Simulation summary

According to PBEsol, at 300 K with vibrations, KLaO2 [Fd-3m] has a V(300 K) from PBEsol including phonons of 18.28 Å^3/atom. In experiments on KLaO2 (R-3m), the volume is 18.49 Å³/atom (diffraction).

At the PBEsol, at 300 K with vibrations level, NaCl-type AsSn shows a V(300 K) from PBEsol including phonons of 23.68 Å^3/atom.

According to PBEsol, at 300 K with vibrations, B4BeMn4 [Immm] has a V(300 K) from PBEsol including phonons of 7.99 Å^3/atom.

At the PBEsol, at 300 K with vibrations level, BBeNb [I4_1md] shows a V(300 K) from PBEsol including phonons of 10.00 Å^3/atom.

At the PBEsol, at 300 K with vibrations level, CuGeLu [P6_3mc] shows a V(300 K) from PBEsol including phonons of 17.43 Å^3/atom.

According to PBEsol, at 300 K with vibrations, Al4P8YZn4 [P3m1] has a V(300 K) from PBEsol including phonons of 19.74 Å^3/atom.

At the PBEsol, at 300 K with vibrations level, BNTa3 [Pnma] shows a V(300 K) from PBEsol including phonons of 12.43 Å^3/atom.

According to PBEsol, at 300 K with vibrations, Mg4NaPbTl4 [P4/m] has a V(300 K) from PBEsol including phonons of 25.14 Å^3/atom.

According to PBEsol, at 300 K with vibrations, AlB2-type B2Mg [P6/mmm] has a V(300 K) from PBEsol including phonons of 9.63 Å^3/atom. Measurements on B2Mg (P6/mmm) find a volume of 9.68 Å³/atom (diffraction).

According to PBEsol, at 300 K with vibrations, NbP2 [C2/m] has a V(300 K) from PBEsol including phonons of 15.72 Å^3/atom.

According to PBEsol, at 300 K with vibrations, CdInLi2Rh [R-3m] has a V(300 K) from PBEsol including phonons of 16.70 Å^3/atom.

At the PBEsol, at 300 K with vibrations level, YbTe [Fm-3m] shows a V(300 K) from PBEsol including phonons of 29.64 Å^3/atom. Measurements on YbTe (Fm-3m) find a volume of 32.31 Å³/atom (diffraction).

According to PBEsol, at 300 K with vibrations, Ge2Rh2Y [I4/mmm] has a V(300 K) from PBEsol including phonons of 17.24 Å^3/atom. In experiments on it, the volume is 17.18 Å³/atom (diffraction).

According to PBEsol, at 300 K with vibrations, InSn7 [P-43m] has a V(300 K) from PBEsol including phonons of 34.99 Å^3/atom.

At the PBEsol, at 300 K with vibrations level, alpha-P4Ru shows a V(300 K) from PBEsol including phonons of 15.29 Å^3/atom. In the lab, P4Ru (P-1) shows a volume of 15.44 Å³/atom (diffraction).

At the PBEsol, at 300 K with vibrations level, Ga3LiNi2 [P-3m1] shows a V(300 K) from PBEsol including phonons of 12.39 Å^3/atom.

According to PBEsol, at 300 K with vibrations, CdGe2Sm2 [P4/mbm] has a V(300 K) from PBEsol including phonons of 22.92 Å^3/atom.

At the PBEsol, at 300 K with vibrations level, AlSiY [P-6m2] shows a V(300 K) from PBEsol including phonons of 19.75 Å^3/atom. When AlSiY (Cmcm) is measured, the volume is 19.57 Å³/atom (diffraction).

At the PBEsol, at 300 K with vibrations level, AuCd-type MoPt shows a V(300 K) from PBEsol including phonons of 14.97 Å^3/atom.

At the PBEsol, at 300 K with vibrations level, AgCaSn [Pnma] shows a V(300 K) from PBEsol including phonons of 24.16 Å^3/atom.

At the PBEsol, at 300 K with vibrations level, NdNbO4 [C2/c] shows a V(300 K) from PBEsol including phonons of 13.28 Å^3/atom. As measured, it has a volume of 13.14 Å³/atom (diffraction).

At the PBEsol, at 300 K with vibrations level, GeO4Th [I4_1/amd] shows a V(300 K) from PBEsol including phonons of 14.33 Å^3/atom. Experimentally, GeO4Th (I41/amd) has a volume of 14.24 Å³/atom (diffraction).

At the PBEsol, at 300 K with vibrations level, P2PaSm [R-3m] shows a V(300 K) from PBEsol including phonons of 22.51 Å^3/atom.

According to PBEsol, at 300 K with vibrations, BNTi2 [Cmcm] has a V(300 K) from PBEsol including phonons of 10.00 Å^3/atom.

At the PBEsol, at 300 K with vibrations level, Ni2P [P-62m] shows a V(300 K) from PBEsol including phonons of 10.92 Å^3/atom. Experimentally, it has a volume of 11.17 Å³/atom (diffraction).

At the PBEsol, at 300 K with vibrations level, Lu2Ni3B6 [Cmmm] shows a V(300 K) from PBEsol including phonons of 10.01 Å^3/atom. In the lab, Lu2Ni3B6 (Cmmm) shows a volume of 10.29 Å³/atom (diffraction).

According to PBEsol, at 300 K with vibrations, C2NTa3 [R-3m] has a V(300 K) from PBEsol including phonons of 10.85 Å^3/atom.